Crystal & Symmetry & Functional & Result & experiment \\
\hline
CaSbF5 & Cc & r2SCAN meta-GGA & electron effective mass along [010] 0.84 m₀; effective mass of electrons at an angle of 6° to the crystallographic c axis 1.1 m₀; me* (6° from a*) 1.6 m₀ & - \\
ordered Cs0.5Rb0.5Li2As & Pmm2, No. 25 & r2SCAN+rVV10 & electron effective mass along [010] 0.23 m₀; electron effective mass me* along the c direction 0.25 m₀; effective electron mass in the a direction 0.39 m₀ & - \\
AuV2O6 & Ibam & r2SCAN+U & electron effective mass me* along the c direction 3.2 m₀; electron effective mass along [010] 6.4 m₀; effective electron mass in the a direction 21 m₀ & - \\
C16H16CuN4O8 & P-1 & r2SCAN+rVV10 & electron effective mass me* along the c direction 22 m₀ & - \\
kröhnkite-type Na2Cd(SO4)2·2H2O & - & r2SCAN meta-GGA & electron effective mass me* along the c direction 0.49 m₀; electron effective mass along [010] 0.61 m₀; effective electron mass along a* 0.68 m₀ & - \\
Cs5 Fe1 O5 Rb1 Zn1 & Cm, No. 8 & r2SCAN+U & electron m* at 4° relative to [101] 0.41 m₀; electron effective mass along [010] 0.42 m₀; electron m* at 3° relative to [10−1] 0.53 m₀ & - \\
H1 O3 Sc1 Sr2 & P4/nmm, No. 129 & r2SCAN meta-GGA & electron effective mass in the ab plane 1.9 m₀ & - \\
CaCd(OH)2Cl2 & P3m1 & r2SCAN+rVV10 & electron effective mass in the ab plane 0.42 m₀; electron effective mass me* along the c direction 0.71 m₀ & - \\
F4 Na1 Ti1 & Pbcn, No. 60 & r2SCAN+U & electron effective mass along [010] 31 m₀; effective electron mass in the a direction 36 m₀ & - \\
Al1 Na1 S4 Si1 & Cmcm, No. 63 & r2SCAN meta-GGA & electron effective mass me* along the c direction 0.17 m₀; effective electron mass in the a direction 1.3 m₀; electron effective mass along [010] 1.5 m₀ & - \\
Br6 Cs1 H1 Ir1 & P1, No. 1 & r2SCAN+rVV10 & me* (4° from a*) 3.0 m₀; electron m* at 4° relative to [011] 19 m₀; electron m* at 8° relative to [01−1] 36 m₀ & - \\
Ac1 Be1 F6 K1 & P2_1/m, No. 11 & r2SCAN meta-GGA & me* (14° from c*) 0.52 m₀; electron m* at 14° relative to the a axis 0.57 m₀; electron effective mass along [010] 0.58 m₀ & - \\
Ba1 F6 Nb1 & P-1, No. 2 & r2SCAN meta-GGA & electron m* at 3° relative to the a axis 6.1 m₀; electron m* at 11° relative to [011] 49 m₀ & - \\
Hf1 Np1 Se4 & Imma, No. 74 & r2SCAN+rVV10 & electron effective mass along [010] 4.2 m₀; electron effective mass me* along the c direction 7.2 m₀; effective electron mass in the a direction 15 m₀ & - \\
Ge1 Na2 Se4 Zn1 & I-4, No. 82 & r2SCAN+rVV10 & electron effective mass in the ab plane 0.28 m₀; electron effective mass me* along the c direction 0.30 m₀ & - \\
C26H24CdF2N8O10 & P-1, No. 2 & r2SCAN+rVV10 & electron m* at 18° relative to [1−11] 20 m₀; electron m* at 18° relative to [111] 47 m₀ & - \\
Fe2 O13 V4 & P2_1/c, No. 14 & r2SCAN+U & electron effective mass along [010] 11 m₀; me* (8° from c*) 16 m₀ & - \\
Ag1 I2 In1 & C2/m, No. 12 & r2SCAN+rVV10 & electron effective mass along [010] 0.32 m₀; me* (5° from a*) 0.37 m₀; effective mass of electrons at an angle of 5° to the crystallographic c axis 0.92 m₀ & - \\
Al1 As2 Cs1 O7 & P-1, No. 2 & r2SCAN meta-GGA & electron m* at 9° relative to [110] 0.45 m₀; electron m* at 18° relative to [011] 0.49 m₀; electron m* at 17° relative to [1−11] 0.56 m₀ & - \\
Cu1 In1 S2 & Pnma, No. 62 & r2SCAN meta-GGA & electron effective mass me* along the c direction 0.11 m₀; effective electron mass in the a direction 0.12 m₀; electron effective mass along [010] 0.12 m₀ & Cu1 In1 S2 (I-42d): electron mass = 0.16 m_e \\
C17H12ClNO5 & P-1, No. 2 & r2SCAN+rVV10 & effective electron mass in the a direction 5.8 m₀ & - \\
CH5NTeZn & Pbca, No. 61 & r2SCAN+rVV10 & electron effective mass me* along the c direction 0.32 m₀; effective electron mass in the a direction 0.34 m₀; electron effective mass along [010] 8.8 m₀ & - \\
Ca1 H4 Zn1 & Cmcm, No. 63 & r2SCAN meta-GGA & electron effective mass along [010] 0.41 m₀; electron effective mass me* along the c direction 0.62 m₀; effective electron mass in the a direction 0.90 m₀ & - \\
wolframite-type MgWO4 & P2/c, No. 13 & r2SCAN meta-GGA & electron effective mass along [010] 1.9 m₀; effective mass of electrons at an angle of 11° to the crystallographic c axis 2.8 m₀; me* (11° from a*) 5.8 m₀ & - \\